Calculations on Sr₂In₂Al (C2/m, #12) with r²SCAN yield a formation energy of -0.49 eV/atom.
When NiSi (Pnma) is measured, the formation enthalpy is -85.3 kJ/mol (298 K). With WC, we obtain for NiSi (Pmmn) (remark: doubtful: it includes the strain energy of another functional's geometry) a formation energy of -0.51 eV/atom.
Calculations on Ga₃Al₂As₂Sb₃ (R3m, #160) with HSE06 yield a formation energy of -0.36 eV/atom.
Calculations on Y2Ni3PdAs4 (P-4m2) with r²SCAN yield a formation energy of -0.85 eV/atom.
Experimentally, CuFeS2 (I-42d) has a formation enthalpy of -193.6 kJ/mol (298.15 K). With LDA, we obtain for chalcopyrite CuFeS₂ a formation energy of -0.36 eV/atom.
With PBEsol, we obtain for MgSnCl6 (R-3) a formation energy of -1.27 eV/atom.
With r²SCAN+rVV10, we obtain for Cr₂Te₂ICl (Pmm2, #25) a formation energy of -0.71 eV/atom.
With r²SCAN+rVV10, we obtain for Sc₂Se₃ (Fddd, #70) a formation energy of -1.98 eV/atom.
With HSE06, we obtain for CoAl₇ (Fm-3m, #225) (remark: doubtful: a missing or small moment may come from starting with too little spin, or none) a formation energy of 0.02 eV/atom.
With r²SCAN+rVV10, we obtain for Rb4HgAs2 (R-3m) a formation energy of -0.53 eV/atom.
With r²SCAN+rVV10, we obtain for Ni3GeS5 (P-3m1) a formation energy of -0.46 eV/atom.
Calculations on KAg₂SbS₄ (I-42m, #121) with revPBE yield a formation energy of -0.36 eV/atom.